Crystal  Space group  System  Functional  Theoretical band-gap energy [eV]  observed
BaAg2GeTeS3  P1  -  r²SCAN+rVV10  0.73  -
Na2LiTlI4 (sodium lithium thallium iodide)  Cmmm  +1% (010) biaxial strain  HSE06  3.60  -
Ca3P2 (calcium phosphide)  Ia-3  -  HSE06  2.59  -
orthorhombic Ag2CrO4  -  -  r²SCAN+D4  1.45  band gap 1.75 eV
Pd5Zn2Si (palladium zinc silicide)  Pbam  (100) slab, 13.4 Å thick  HSE06  0.00  -
Gd-211 (BaGd2CuO5)  -  -  HSEsol  3.56  -
Ca4Bi6O13 (calcium bismuth oxide)  Amm2  -  GW (G₀W₀@r²SCAN)  3.31  band gap 2.82 eV (powder, diffuse reflectance)
Rb3Al2(PO4)3  Cmc21  -  r²SCAN  5.19  -